Simulation summary

MnRu2Co [I4/mmm]; PBEsol+DMFT (remark: not the ground state); electronic specific heat coefficient Cel/T: 25.180 mJ/(mol K²)
MoAlSi [P3_212]; r²SCAN, harmonic; upper edge divided by lower edge of the lowest-frequency gap in the r2SCAN phonon spectrum (set to 1 without a gap): 1; zero-point energy (ZPE) calculated with r2SCAN: 51.0 meV/atom; r2SCAN vibrational entropy at 298 K: 63.9 J/(mol K)
Co7Ge3 [C2/m]; r²SCAN; energy above the convex hull: 75 meV/atom; cohesive energy: 4.46 eV/atom; electronic DOS g(EF): 0.51 per eV per atom; Sommerfeld constant without mass enhancement: 12.0 mJ/(mol K²); calculated density: 9.09 g/cm3
CaAu8Ga4 [I4/mmm]; r²SCAN; energy above the convex hull: 63 meV/atom; cohesive energy: 3.42 eV/atom; electronic DOS g(EF): 0.32 per eV per atom; Sommerfeld constant without mass enhancement: 9.6 mJ/(mol K²); calculated density: 13.45 g/cm3; SOC-corrected formation energy: -0.289 eV/atom
Zr2Co [I4/mcm]; PBEsol+DMFT; electronic specific heat coefficient Cel/T: 9.258 mJ/(mol K²); vs expt.: Sommerfeld coefficient = 27.99 mJ/(mol K²) (at a low temperature, by calorimetry)
Sc3InS [Pnma]; r²SCAN; energy above the convex hull: 7 meV/atom; cohesive energy: 4.62 eV/atom; electronic DOS g(EF): 0.62 per eV per atom; Sommerfeld constant without mass enhancement: 7.30 mJ/(mol K²); calculated density: 4.40 g/cm3
a-Ta0.54Nb0.36Si0.1O2.45; r²SCAN+rVV10 (remark: a learned potential made the glass); phonon entropy at 300 K: 2.36 k_B per atom; E_ZPE: 74.7 meV/atom
CaLa2Bi9 [P4/mmm]; r²SCAN+rVV10; energy above the convex hull: 35 meV/atom; cohesive energy: 3.37 eV/atom; electronic DOS g(EF): 0.53 per eV per atom; Sommerfeld constant without mass enhancement: 15.0 mJ/(mol K²); calculated density: 9.94 g/cm3; SOC-corrected formation energy: -0.553 eV/atom